Laboratory data

When Ca3V2Ge3O12 (garnet, Ia-3d, 160 atoms per cell, X-ray diffraction) is measured, the unit-cell volume is 1872 Å³.
When ErInAu (Fe2P type, P-62m, 9 atoms per cell, X-ray powder diffraction) is measured, the unit-cell volume is 195.6 Å³.
Researchers measured CuH10C6N3 (R-3, hexagonal axes, Z = 18, 123 K, diffraction) and found that its unit-cell volume is 4766 Å³.
Researchers measured Y3Ga5O12 (garnet, Ia-3d, Z = 8, single crystal) and found that its unit-cell volume is 1856 Å³.